r²SCAN gives Ti4Ru5Ge (titanium ruthenium germanide) (P4/mmm, tetragonal) a shear modulus of elasticity of 115 GPa, a Young's modulus of elasticity of 297 GPa, a Poisson's ratio of 0.29, a mass per unit volume of 8.99 g/cc, a bulk modulus (K) of 234 GPa and a Ranganathan–Ostoja-Starzewski anisotropy index of 0.40. HSE gives Pb3Se2Te (P31m) a calculated band gap E_g of 1.6 eV. PBEsol+DMFT predicts that ordered NiGeTe0.5Se0.5 (P2_1, monoclinic) has a largest lasting magnetic moment of any d shell in the paramagnetic regime of 0.052 μB, a max. d-shell μ_inst of 1.026 μB and a mass enhancement factor of 1.133. r²SCAN gives the (001) facet of KHo(CO3)2 (C2/c, monoclinic) a γ_surf of 0.4 J/m². r²SCAN predicts that MgInSn3 intermetallic (Ama2, orthorhombic) has a resistivity × MFP, worst axis of 67.7 ×10⁻¹⁶ Ω m². PET-OMat-S (machine-learned potential) predicts that BaPdCuGa2 (P4/nmm) has a wavenumber of the lowest-lying optical phonon at the Brillouin zone centre (negative if imaginary) of 54.21 cm⁻¹. r²SCAN gives Sr2Pt3Al9 (C2/c) a Sr 4d PDOS at E_F (states/eV/Sr atom) of 0.30, a Pt 5d PDOS at E_F (states/eV/Pt atom) of 0.075 and an Al 3p PDOS at E_F (states/eV/Al atom) of 0.13. r²SCAN+rVV10 with HSE06 band edges gives Cd vacancy in Mg3CdTe4 (P-4m2) (in the growth that favours it most) (remark: further charges may be stable) a formation energy at the VBM for charge state +3 of 1.34 eV, a formation energy at the VBM for charge state +2 of 1.23 eV, a formation energy at the VBM for charge state 0 of 2.32 eV, a formation energy at the VBM for charge state -1 of 2.74 eV and a formation energy at the VBM for charge state -2 of 4.18 eV. r²SCAN gives LaAuAl intermetallic (P-6m2, hexagonal) a resistivity × MFP, worst axis of 27.6 ×10⁻¹⁶ Ω m². r²SCAN predicts that Pd8Sn2S (palladium tin sulfide) (Immm, orthorhombic) has a resistivity × MFP, worst axis of 54.9 ×10⁻¹⁶ Ω m². r²SCAN predicts that Zr3Pt3ZnAl2 (Amm2) has a Pt–Al nearest-neighbor distance of 2.54 angstrom, a Pt–Zn nearest-neighbor distance of 2.65 angstrom and a Zr–Pt nearest-neighbor distance of 2.81 angstrom. r²SCAN gives Ba3MgGeN4 (Pnna) an average volume per atom of 19 Å³ per atom. TASK gives Ti4Mn (I4/m) (on the lattice of Ti4Mo) a near-Fermi-level density of states (DOS, window half-width ≈ 0.2 eV) of 1.269 states/eV per atom. r²SCAN gives Tb2Ta2C3 (terbium tantalum carbide) (R-3m, rhombohedral) a mass per unit volume of 11.16 g/cc and a N(E_F) of 0.332 per eV per atom. r²SCAN+D3 predicts that a-Se-Ge (22 at.% Ge, balance Se) (remark: a learned potential made the glass) has a calculated band gap (tail states excluded) of 1.74 eV. a hybrid's calculation of manganese's light (HSE06 ΔSCF on r²SCAN+U's structure, scaled to measurement) predicts that LuZn(PO4)(SO4) (I-4m2) has a Mn²⁺ emission energy of 2.56 eV. r²SCAN predicts that TiNbCo2 (P4/mmm) has a reflectivity at 450 nm of 52 %, a reflectivity at 550 nm of 49 %, a reflectivity at 633 nm of 51 % and a reflectivity at 650 nm of 51 %. PET-OMat-S (machine-learned potential) gives neutral v_Ge (site 2 of 3) in ordered Si0.5Ge0.5 (C2, monoclinic) (Ge-rich limit, 30-atom supercell) a defect formation enthalpy ΔH_f of 2.9 eV. r²SCAN predicts that ZrV2Mo intermetallic (Immm, orthorhombic) has a density of states at the Fermi energy of 1.04 per eV per atom. r²SCAN and HSE06 predicts that Na6CoSe4 (sodium cobalt selenide) (P6_3mc, hexagonal) has a low-frequency dielectric constant of 8. r²SCAN with HSE06 band edges predicts that Mg on Cu's site in ErCuS2 (Pnma) (in the growth that favours it most) has a formation energy at the VBM for charge state +1 of -0.20 eV and a formation energy at the VBM for charge state 0 of 2.41 eV. r²SCAN predicts that Y4AlSn3 intermetallic (Pmm2, orthorhombic) has an imaginary part of the interband dielectric function at 0.5 eV of 30, an imaginary part of the interband dielectric function at 0.75 eV of 26, an imaginary part of the interband dielectric function at 1 eV of 18, an imaginary part of the interband dielectric function at 1.25 eV of 12, an imaginary part of the interband dielectric function at 1.5 eV of 12 and an imaginary part of the interband dielectric function at 2 eV of 14. r²SCAN gives SrYCu2O5 (strontium yttrium copper oxide) (P4/mmm, tetragonal) a Cu-site V_zz of -3.13 ×10²¹ V/m², a (V_xx − V_yy)/V_zz at the Cu site of 0.00, an abs(C_Q) for Cu of 16.7 MHz and a highest pure quadrupole resonance frequency of copper of 8.33 MHz. r²SCAN gives ZnSeO4 (Pnma, orthorhombic) an average volume per atom of 12 Å³ per atom. r²SCAN gives KBa3RuO6 (potassium barium ruthenium oxide) (R-3c, rhombohedral) an average spin moment m_s per Ru site including the moments it induces of 3 μB. HSE predicts that Pd_Zr in a-ZrO2 (remark: this method missed its lab check; a learned potential made the glass; only 2 of 6 sites gave a value) has a standard deviation over sites of the vertical charge transition level above the VBM, charge 0 to +1 of 0.11 eV. r²SCAN predicts that Cu migration by the interstitial mechanism in SnO (P4/nmm) (tetragonal, charge +1) has a migration energy in the (0 0 1) plane of 0.66 eV and a three-dimensional diffusion barrier (upper limit) of 1.67 eV. r²SCAN gives CuBiS2 (copper bismuth sulfide) (Pnma, orthorhombic) a wavenumber of the lowest-lying optical phonon at the Brillouin zone centre (negative if imaginary) of 26.55 cm⁻¹, an orientation-averaged phonon thermal conductivity at 300 K of 2.750 W/(m·K) and an average κ_L at 300 K (isotopically pure) of 2.753 W/(m·K). When CuBiS2 (Pnma) is measured, the thermal conductivity is 0.5 W/(m K) (300 K). PET-MAD-S 1.6 (machine-learned potential) predicts that W_Bi in MgBi2O6 (magnesium bismuth oxide) (P4_2/mnm, tetragonal) (1/8 substitution) has a substitutional energy of -6.1 eV. PET-MAD-S 1.6 (machine-learned potential) predicts that Si_Sn (site 3 of 3) in ordered Sn0.1875Ge0.8125 (Cm, monoclinic) (1/6 substitution) has a substitutional energy of 0.0 eV. r²SCAN gives La2Np2O7 (lanthanum neptunium oxide) (Fd-3m, cubic) an energy above the hull (EAH) of 28 meV per atom, a cohesive energy of 6.97 eV per atom, a mass per unit volume of 8.21 g/cc and an E_form (SOC) of -3.661 eV per atom. r²SCAN gives KNb3O6(TeO3)2 (Pbcm, orthorhombic) a m*_h,a of 2.2 mₑ and an effective mass of holes in the b direction of 8.4 mₑ.